Y2PtCu (Pmn21) was studied in r2SCAN, where its density of states at the Fermi level equals 0.65 per eV per atom. Within r²SCAN+rVV10, Sr3GeS4 (Pmmm) is found to have a Ge–S nearest-neighbor distance of 2.85 Å and a Sr–S nearest-neighbor distance of 2.91 Å. Within r²SCAN+rVV10, K3Cu3Ta2Se8 (C2/c) is found to have a Se 4p-band center vs. VBM (occupied states) of -2.62 eV. Within GFN1-xTB (tight binding), In4NAs3 (R3m) (-2.4% isotropic strain within the (0001) plane) is found to have a cell volume per atom of 24.0 A^3/atom. Within r²SCAN+rVV10, rocksalt KBr (Fm-3m) is found to have a m_e* of 0.39 m₀. In the lab, it shows an electron mass of 0.7 m_e (polaron, cyclotron resonance). Within r2SCAN, PrCr4Al8 (I4/mmm) is found to have a modulus of elasticity in shear of 83.3 GPa, a tensile modulus of 193 GPa, a Poisson coefficient of 0.16, a mass per unit volume of 4.33 g cm⁻³, a bulk modulus of elasticity of 94.6 GPa and a universal elastic anisotropy index of 0.08. Within r2SCAN, Ag3AuS2 (R32) (remark: without LO-TO splitting) is found to have an ω_max(Γ) of 341 1/cm. P-type conduction in In2TeSe (P-6m2) was studied in HSE06 + spin-orbit coupling, where its max. power factor/τ (T = 300 K) equals 3.8 ×10¹⁰ W/(m K² s). C12H19Cl3O2 (P21) was studied in r²SCAN+rVV10, where its band gap pressure coefficient equals -66.7 meV/GPa, its computed volumetric deformation potential of the energy gap equals 0.63 eV, its computed direct band gap deformation potential ∂E_g,dir/∂ln V equals 0.51 eV and its bulk modulus of elasticity equals 9.5 GPa. KPbSCl (R3m) was studied in r²SCAN+rVV10, where its energy offset between the first and second valence bands equals 0.76 eV. LN-type ZnTiO3 was studied in r²SCAN+D3(BJ)-ATM, where its frequency of the lowest Γ-point optical mode (negative values denote imaginary frequencies) equals 128.8 1/cm, its average ε_∞ equals 5.536, its orientationally averaged refractive index in the long-wavelength limit equals 2.353 and its birefringence n_∥ − n_⊥ relative to the optic axis equals -0.140. Within r2SCAN, the Rh2CuAl (1 1 0) surface (Fm-3m) (6.3 Å thick film) is found to have a DOS within ~0.2 eV of E_F of 0.849 states/eV per atom. Within PET-OMAD-S (machine-learned potential), B5Al2P4As3 (R3m) is found to have a frequency of the lowest Γ-point optical mode (negative values denote imaginary frequencies) of 58.27 1/cm. rhombohedral V2O3 (-1% isotropic strain within the (11-20) plane) was studied in r2SCAN (remark: doubtful), where its frequency of the lowest Γ-point optical mode (negative values denote imaginary frequencies) equals 108.6 1/cm. LiHoS2 (R-3m) was studied in r2SCAN, where its high-frequency dielectric constant equals 5.35, its ionic dielectric constant equals 13.0, its refractive index (RI) equals 2.31, its refractive index anisotropy (Δn) equals 0.206, its reflectance in the transparent region below the gap equals 0.157 and its clamped-ion polarisability equals 11.4 Å³ per formula unit. Within r2SCAN, calcite-type GaBO3 (R-3c) is found to have a cell volume per atom of 8.6 A^3/atom. As measured, it has a volume of 8.53 Å³/atom (100 K, diffraction). A Bi_As center (site 1 of 2) in RuAsSe (P21) (substituted fraction x = 1/12) was studied in DD-r²SCANH, where its computed max. energy gap near E_F equals 1.245 eV and its computed energy of the lowest unoccupied state relative to the highest occupied state equals 1.245 eV. CeEr3S6 (P21/m) was studied in r2SCAN (remark: One compound that might be among its lowest competing phases, CeErS3 (from the Materials Project, space group Pnma, with 60 atoms in its primitive cell), went uncalculated, so the energy above the hull may be too low), where its ΔE_hull equals 0.0 meV atom⁻¹. RhPtZn6 (Pmm2) was studied in r2SCAN, where its volume-normalized absorption cross section of a small nanosphere in water (400–700 nm) equals 20 μm²/μm³ and its volume-normalized absorption cross section of a small nanosphere in water (700–1350 nm) equals 4.3 μm²/μm³. TlIrF6 (R-3) was studied in r2SCAN, where its magnitude of the spin contribution to the iridium magnetic moment in the presence of SOC equals 0.77 μB, its magnitude of the spin contribution to the fluorine magnetic moment in the presence of SOC equals 0.09 μB and its total spin mag. moment incl. SO coupling equals 1.77 μB per formula unit. Rb6AuI5 (C2/m) was studied in r²SCAN+rVV10, where its per-atom electron population of the occupied Rb(4p) states equals 6.0, its Rb 4p-band center vs. VBM (occupied states) equals -9.68 eV, its per-atom electron population of the occupied Au(5d) states equals 10, its Au 5d-band center vs. VBM (occupied states) equals -0.83 eV, its per-atom electron population of the occupied I(5p) states equals 5.7 and its I 5p-band center vs. VBM (occupied states) equals -0.77 eV. CdZrAg (P63/mmc) was studied in TM, where its cell volume per atom equals 19.3 A^3/atom. Within SOGGA, Mo3Ru3AgAl (Pmm2) is found to have a cell volume per atom of 14.5 A^3/atom. In8IrO8 (Fm-3m) was studied in r2SCAN, where its avg. Bader charge (In) equals 1.47 e, its avg. Bader charge (Ir) equals -1.41 e and its avg. Bader charge (O) equals -1.29 e. LiTaO3 (P213) was studied in r2SCAN, where its bulk modulus equals 129 GPa. Experiment gives LiTaO3 (R3c) a bulk modulus of 124.6 GPa (single crystal, 298 K, constant E, Reuss value from measured single-crystal elastic constants). Within r²SCAN+rVV10, Na4SrAs2 (R-3m) is found to have an energy offset between the first and second valence bands of 0.00 eV. C16H14Cu2I2S2 (P-1) was studied in r²SCAN+rVV10, where its C44 equals 3.7 GPa, its C55 equals 5.3 GPa, its C66 equals 9.1 GPa, its C14 equals -1.1 GPa, its C15 equals 0.4 GPa and its C16 equals -0.2 GPa. LaAgMgTe3 (P21/m) was studied in r²SCAN+rVV10, where its C11 equals 54.5 GPa, its C12 equals 26.6 GPa, its C13 equals 34.3 GPa, its C22 equals 94.1 GPa, its C23 equals 37.7 GPa and its C33 equals 78.3 GPa. Within r2SCAN, Ti5ZnIn2 (I4/mmm) is found to have a resistivity–mean free path product along the worst axis of 39.8 ×10⁻¹⁶ Ω m². Within HSE06, Zr3Rh (Pm-3n) (on the lattice of Nb3Rh) is found to have a computed band gap of 0.00 eV. Experimentally, unstrained Zr3Rh (phase not stated) has a band gap of 0 eV (a metal, no gap). Within r²SCAN+D4, a V_O⁰ center (next to 1 Al and 3 Ga) in CuGa4AlO8 (F-43m) (28-atom simulation cell, with respect to the elemental phases) is found to have a formation enthalpy of 6.26 eV. NH4MgPO4·6H2O (Pmn21) was studied in r²SCAN+rVV10, where its H–O nearest-neighbor distance equals 0.98 Å, its N–H nearest-neighbor distance equals 1.02 Å, its P–O nearest-neighbor distance equals 1.54 Å and its Mg–O nearest-neighbor distance equals 2.04 Å.